Calculated properties

According to PET-OMat, harmonic, at constant volume, on a structure that the potential relaxed and DFT didn't, Lu2RuO5 [C2/m] has a harmonic heat capacity at 298 K by a learned potential of 157.6 J/(mol K).
According to a learned potential, harmonic, at constant volume, without any electrons' part, on a structure that the potential relaxed and DFT didn't, In5 Te6 [C2/m] has a harmonic heat capacity at 298 K by a learned potential of 270 J/(mol K).
According to r²SCAN, Al9 Fe2 [P2_1/c] has a specific heat at 300 K of 0.710 J/(g K) and an electrons part of heat capacity of 3 J/(mol K).
According to r2SCAN+rVV10, Br10 Na1 Pu4 [I4/m] has an energy above hull of 4 meV/atom, a cohesive energy of 3.92 eV/atom, a states at Fermi level of 0.95 per eV per atom, an unenhanced Sommerfeld coefficient of 33.6 mJ/(mol K²), a density of 6.43 g/cm³ and a formation energy with spin-orbit coupling of -1.787 eV/atom.
At the PBEsol+DMFT level, Ag1 Te8 V4 [F-43m] shows an electronic heat capacity coefficient γ of 125.51 mJ/(mol K²).
At the r²SCAN level, B6 Mo1 Ti2 [P6/mmm] shows an energy above hull of 32 meV/atom, a cohesive energy of 6.65 eV/atom, a states at Fermi level of 0.30 per eV per atom, an unenhanced Sommerfeld coefficient of 6.48 mJ/(mol K²) and a density of 5.55 g/cm³.
According to PBEsol+DMFT, In1 Ni2 Pd1 Sb1 [P3m1] (+3% biaxial strain in the (0001) plane) has an electronic heat capacity coefficient γ of 8.565 mJ/(mol K²).
At the r²SCAN level, sternbergite (AgFe2S3) shows an isochoric heat capacity (50 K) of 42.6 J/(mol K), an isochoric heat capacity (100 K) of 81.0 J/(mol K), an isochoric heat capacity (200 K) of 121.2 J/(mol K), an isochoric heat capacity (298 K) of 135.0 J/(mol K), an isochoric heat capacity (600 K) of 145.8 J/(mol K) and an isochoric heat capacity (1000 K) of 148.2 J/(mol K).
According to r²SCAN, Ni12CuZn3 [P4/mmm] has an energy above hull of 31 meV/atom, a cohesive energy of 4.07 eV/atom, a states at Fermi level of 0.71 per eV per atom, an unenhanced Sommerfeld coefficient of 26.6 mJ/(mol K²) and a density of 9.15 g/cm³.
At the GGA-PBEsol level, BaAuO2 [C2/m] shows a lowest optical phonon at the zone centre (negative if imaginary) of 43.47 cm⁻¹, a mean electronic relative permittivity of 6.062, a mean linear thermal expansion coefficient at 300 K of 8.788 10⁻⁶/K, a mean Grüneisen parameter at 300 K of 1.064, a heat capacity at constant pressure at 300 K of 86.72 J/(mol K) and an entropy at 298.15 K of 125.76 J/(mol K).
At the r²SCAN level, Cu1 O10 P2 Ti2 [P2_1/c] shows a vibrational entropy (50 K) of 12 J/(mol K), a vibrational entropy (100 K) of 52 J/(mol K), a vibrational entropy (200 K) of 150 J/(mol K), a vibrational entropy (298 K) of 238 J/(mol K), a vibrational entropy (600 K) of 441 J/(mol K) and a vibrational entropy (1000 K) of 616 J/(mol K).
At the PBEsol+DMFT level, C4 Mo1 Zr3 [I4/mmm] shows an electronic heat capacity coefficient γ of 7.000 mJ/(mol K²).
According to r2SCAN+rVV10, Te4 Y1 Zr1 [P2/m] has an energy above hull of 109 meV/atom, a cohesive energy of 4.52 eV/atom, a states at Fermi level of 0.41 per eV per atom, an unenhanced Sommerfeld coefficient of 5.76 mJ/(mol K²), a density of 5.85 g/cm³ and a formation energy with spin-orbit coupling of -1.142 eV/atom.
At the r²SCAN level, gallium phosphide (GaP) shows a volume at 300 K of 20.39 Å³/atom, a density at 300 K of 4.10 g/cm³, a static bulk modulus of 88 GPa, a bulk modulus at 0 K of 86 GPa, a bulk modulus at 300 K of 86 GPa and a heat capacity at constant pressure at 300 K of 43.6 J/(mol K). Experimentally, GaP (F-43m) has a volume of 20.24 Å³/atom (diffraction), a density of 4138 kg/m³ (zincblende, 298 K), a bulk modulus of 88.7 GPa (zincblende) and a heat capacity of 44.11 J/(mol K) (298.15 K).
According to PBEsol+DMFT, C4H12Br4CuN2 [C2/c] (at 12 GPa) has an electronic heat capacity coefficient γ of 20.19 mJ/(mol K²).
According to r²SCAN, O6 Sc1 Sn1 Sr2 [Fm-3m] has an energy above hull of 78 meV/atom, a cohesive energy of 5.55 eV/atom, a states at Fermi level of 0.43 per eV per atom, an unenhanced Sommerfeld coefficient of 10.2 mJ/(mol K²), a density of 5.30 g/cm³ and a formation energy with spin-orbit coupling of -2.752 eV/atom.
At the a learned potential, harmonic, at constant volume, without any electrons' part, on a structure that the potential relaxed and DFT didn't level, Ba2 Ga1 La1 Se2 Te3 [Ima2] shows a harmonic heat capacity at 298 K by a learned potential of 218.7 J/(mol K).
According to r²SCAN, Ru2 Si3 Y3 [Cmcm] has an energy above hull of 0.0 meV/atom, a cohesive energy of 5.78 eV/atom, a states at Fermi level of 0.38 per eV per atom, an unenhanced Sommerfeld coefficient of 7.12 mJ/(mol K²) and a density of 5.96 g/cm³.
According to r²SCAN, Ge1 La4 O1 Zn1 [Cmcm] has an energy above hull of 85 meV/atom, a cohesive energy of 4.64 eV/atom, a states at Fermi level of 0.81 per eV per atom, an unenhanced Sommerfeld coefficient of 13.30 mJ/(mol K²) and a density of 6.18 g/cm³.
At the r2SCAN, harmonic level, Mn1 Ta1 [Pm-3m] shows a ratio of the lowest phonon gap's upper edge to its lower (1 if there is no gap) by r2SCAN of 1, a zero-point energy by r2SCAN of 38.7 meV per atom and a vibrational entropy at 298 K by r2SCAN of 55.4 J/(mol K).
According to r²SCAN, neodymium oxyfluoride (NdOF) [Pnma] has a vibrational entropy (50 K) of 6.0 J/(mol K), a vibrational entropy (100 K) of 21.3 J/(mol K), a vibrational entropy (200 K) of 51.6 J/(mol K), a vibrational entropy (298 K) of 75.3 J/(mol K), a vibrational entropy (600 K) of 123.0 J/(mol K) and a vibrational entropy (1000 K) of 160.2 J/(mol K).
At the r2SCAN+rVV10 level, amorphous Al0.46La0.38Hf0.16O1.58 (remark: a learned potential made the glass) shows a vibrational entropy at 300 K of 2.37 k_B per atom and a zero-point energy of 71.2 meV/atom.
At the PBEsol+DMFT level, La1 Pd2 [Fd-3m] shows an electronic heat capacity coefficient γ of 1.899 mJ/(mol K²).
At the r²SCAN level, Co1 Cu2 Ni8 [C2/m] shows an energy above hull of 34 meV/atom, a cohesive energy of 4.49 eV/atom, a states at Fermi level of 0.88 per eV per atom, an unenhanced Sommerfeld coefficient of 22.9 mJ/(mol K²) and a density of 9.26 g/cm³.
At the PBEsol+DMFT level, Sn1 Ti1 [P6_3/mmc] shows an electronic heat capacity coefficient γ of 3.374 mJ/(mol K²).
According to r2SCAN+rVV10, Rb2Si2S5 [C2/c] has an isochoric heat capacity (50 K) of 70.2 J/(mol K), an isochoric heat capacity (100 K) of 120.6 J/(mol K), an isochoric heat capacity (200 K) of 171.0 J/(mol K), an isochoric heat capacity (298 K) of 193.5 J/(mol K), an isochoric heat capacity (600 K) of 215.1 J/(mol K) and an isochoric heat capacity (1000 K) of 221.4 J/(mol K).
At the r²SCAN level, Bi3Pt3O11 [Pn-3] shows an energy above hull of 0.0 meV/atom, a cohesive energy of 4.24 eV/atom, a states at Fermi level of 0.35 per eV per atom, an unenhanced Sommerfeld coefficient of 13.9 mJ/(mol K²), a density of 11.07 g/cm³ and a formation energy with spin-orbit coupling of -0.924 eV/atom.
According to r²SCAN, Co6 Pb1 Y12 [Im-3] has an energy above hull of 13 meV/atom, a cohesive energy of 4.42 eV/atom, a states at Fermi level of 0.51 per eV per atom, an unenhanced Sommerfeld coefficient of 23.0 mJ/(mol K²), a density of 5.84 g/cm³ and a formation energy with spin-orbit coupling of -0.179 eV/atom.
At the r2SCAN+U level, Al2 La3 Ni1 O9 [P-3m1] shows an energy above hull of 43 meV/atom, a states at Fermi level of 0.11 per eV per atom, an unenhanced Sommerfeld coefficient of 3.9 mJ/(mol K²) and a density of 6.76 g/cm³.
According to r²SCAN, amorphous Al0.88Y0.064Ni0.056 (remark: a learned potential made the glass) has a states at Fermi level of 0.38 per eV per atom and a bare Sommerfeld coefficient of 1.07 ×10⁻⁴ k_B/K per atom.
According to r2SCAN+rVV10, amorphous zirconium silicon oxynitride (Zr0.76Si0.24O1.172N0.552) (remark: a learned potential made the glass) has a vibrational entropy at 300 K of 2.07 k_B per atom and a zero-point energy of 77.6 meV/atom.
At the r²SCAN level, Ag1 Au3 Zn4 [R-3m] shows an energy above hull of 4 meV/atom, a cohesive energy of 2.57 eV/atom, a states at Fermi level of 0.24 per eV per atom, an unenhanced Sommerfeld coefficient of 4.48 mJ/(mol K²), a density of 12.78 g/cm³ and a formation energy with spin-orbit coupling of -0.199 eV/atom.